DFT results

pyrite-type MgSe2 [Pa-3] / r²SCAN+rVV10 / magnetic moment 0.00 Bohr magnetons per atom
B2 Co1 Fe4 P1 [I4/mcm] / r2SCAN / magnetic moment 1.17 Bohr magnetons per atom [observed: B2 Co1 Fe4 P1 (alloy, tetragonal Cr5B3 type, I4/mcm): saturation moment per atom 0.8387 μB (5 K, SQUID magnetometry)]
calcium cobalt oxide Ca3CoO6 [C2/m] / HSE06 / magnetic moment 0.30 Bohr magnetons per atom
strontium gallium osmium oxide SrGaOsO6 [P312] / r2SCAN / magnetic moment 0.00 Bohr magnetons per atom